Simulation summary

Br4K2Mg in I4/mmm, tetragonal by hybrid DFT (HSE06) → computed E_gap 5.02 eV
BiCGaS in R3m, rhombohedral, 2D sheet, number of layers: 2 by PBE+D3(BJ) → cleavage energy E_cl 0.37 J m⁻²
GeMgZn in F-43m, cubic by DFT (r2SCAN) → net magnetic moment μ 0.00 μ_B/atom
Li2RhSi2 in I41/amd, tetragonal by DFT (r2SCAN) → E_f -0.42 eV/atom
ordered Ba0.8Ca0.2O in I4, tetragonal by r2SCAN+rVV10 → net magnetic moment μ 0.00 μ_B/atom
GdRh2Si in Cmcm by DFT (r2SCAN) → net magnetic moment μ 0.00 μ_B/atom
Li6Pt2Sn in P6/mmm, hexagonal by DFT (r2SCAN) → computed E_gap 0.00 eV
SbScZr2 in P42/mmc, tetragonal by DFT (r2SCAN) → compression modulus 96 GPa
ordered Li4Sn0.5Si0.5 in P4/m, tetragonal by DFT (r2SCAN) → net magnetic moment μ 0.00 μ_B/atom
LiS2Ta in R3m, rhombohedral by DFT (r2SCAN) → calculated density 6.67 g/cm³, E_compound − E_competing phases 17 meV per atom, atomization energy per atom 5.29 eV/atom
CoSbSn in Pmn21, orthorhombic by DFT (r2SCAN) → highest magnetic moment on any atom 0.72 μB, magnetization 0.00 T, absolute spin polarisation at the Fermi level 0.0 %, energetic preference for ferromagnetism over the lowest-lying alternative ordering -4 meV per magnetic atom
w-BN in P63mc, -3.6% biaxial strain in the (10-10) plane by HSE06@PBE → computed lowest direct bandgap 9.318 eV [experiment: BN (hexagonal (h-BN), P63/mmc): smallest direct gap = 6.4 eV (film, 300 K, photocurrent spectroscopy)]